First-principles data

When In in place of Ge or Si at the interface of NiSi0.5Ge0.5(010) on Si0.5Ge0.5(001) (1.62×10¹⁴ per cm²) is calculated with r2SCAN (remark: an idealized interface; this method failed its lab check), the E(Ge site, bulk Si0.5Ge0.5) − E(main interface site) is 1.05 eV, the E(Si site, bulk Si0.5Ge0.5) − E(main interface site) is 0.98 eV, the energy at the Si site in the seventh atomic layer of Si0.5Ge0.5 relative to the main interface site is 0.98 eV, the site energy for Ge-site substitution in the third atomic plane of Si0.5Ge0.5 (referenced to the main interfacial site) is 0.79 eV, the energy change on moving the impurity from the main interface site to the Si site in the first atomic layer of Si0.5Ge0.5 is 0.30 eV and the energy change on moving the impurity from the main interface site to the Ge site in the first atomic layer of Si0.5Ge0.5 is 0.09 eV. We ran r2SCAN+rVV10 on monolayer MoSe2 on Cu(110) and found that its W_ad (unrelaxed) is 0.993 J/m², its vertical distance between the monolayer and the surface is 2.29 Å and its contact work function is 4.472 eV. When ZnRuTaO6 (space group P4_2nm) is calculated with r2SCAN + spin-orbit coupling, the magnetocrystalline anisotropy energy per unit volume is -1.11 MJ/m³ and the magnetocrystalline anisotropy energy is -0.69 meV per magnetic atom. When amorphous Ge12Sb34Se54 (at.%) is calculated with r2SCAN+rVV10 (remark: a learned potential made the glass), the harmonic vibrational heat capacity per unit mass at 500 K is 0.265 J/g·K and the harmonic vibrational heat capacity per unit mass at 600 K is 0.266 J/g·K. We ran r2SCAN on ordered Mg0.75Cd0.25O (space group Pmmm) (600 K) and found that its cubic force at classical thermal amplitudes (% of harmonic) is 20, its 100 × τ_4ph⁻¹/τ_total⁻¹ for heat-carrying modes is 18 and its tunnelling contribution as a percentage of thermal conductivity is 18. When Na2CeVF8 (space group P2/m) is calculated with r2SCAN+U, the separation of the two highest valence bands in the VBM spin channel is 1.01 eV. Experimentally, Tl4PbTe3 (I4/mcm) has a band gap of 0.19 eV (tetragonal, single crystal, ellipsometry / UV-vis diffuse reflectance). When Tl4PbTe3 (space group I4/mcm) (on the r2SCAN+rVV10 structure) is calculated with QSGW, the calculated smallest direct band-gap energy E_g,dir is 0.85 eV. When LaMg7Ag5 (space group Imm2) is calculated with r2SCAN, the V_zz(La) is 3.83 ×10²¹ V/m², the La quadrupolar asymmetry parameter η_Q is 0.38, the magnitude of e²qQ/h at the La site is 19.1 MHz and the maximum lanthanum nuclear quadrupole resonance (NQR) frequency is 4.02 MHz. We ran r2SCAN with HSE06 band edges on interstitial F in HfSiO4 (space group I41/amd) (remark: further charges may be stable) and found that its photoluminescence linewidth at 300 K for recombination of a conduction-band electron with the defect in charge state 0 is 0.95 eV. When MgCdZn2O4 (space group Pm) (+1% biaxial strain in the (010) plane) is calculated with PBEsol (remark: doubtful: the k-mesh, or the interpolation on it, may be too coarse), the static ε_r is 10.0. We ran r2SCAN on Sc8RhZn2 (space group C2/m) and found that its worst-axis ρ_0λ is 40.2 ×10⁻¹⁶ Ω m² and its transport spin polarization is 13 %. When La6Ni6P17 (space group I-43m) is calculated with r2SCAN, the nearest-neighbour Ni–P distance is 2.21 Å, the distance between nearest phosphorus atoms is 2.23 Å and the nearest-neighbour La–P distance is 2.95 Å. Experiment gives unstrained NaF (Fm-3m) a band gap of 11.5 eV. When rock-salt NaF (space group Fm-3m) (+1.6% biaxial strain in the (001) plane, other dimensions held) is calculated with TASK, the calculated VBM–CBM gap is 10.17 eV. We ran r2SCAN+rVV10 on C9H10BrIO (space group P-1) and found that its electron effective mass m* is 14.00 m₀. When Si on O's site in tetragonal BaTiO3 (space group P4mm) (site 1b at 0.5 0.5 0.04) is calculated with r2SCAN with HSE06 band edges (remark: further charges may be stable; By its imaginary polar vibration the perfect crystal would distort at 0 K, and these numbers are for the undistorted form), the Franck-Condon shift d_FC for capture of a hole by a center of charge +3 is 1.33 eV, the average vibrational quantum for hole capture by a center of charge +3 is 49 meV and the luminescence band width at 300 K for capture of a hole by the defect with charge +3 is 0.70 eV. When Ag2HgSiS4 (space group Pmn21) is calculated with HSE06 + spin-orbit coupling, the Seebeck coefficient S of the undoped material at 900 K is -634 μV K⁻¹.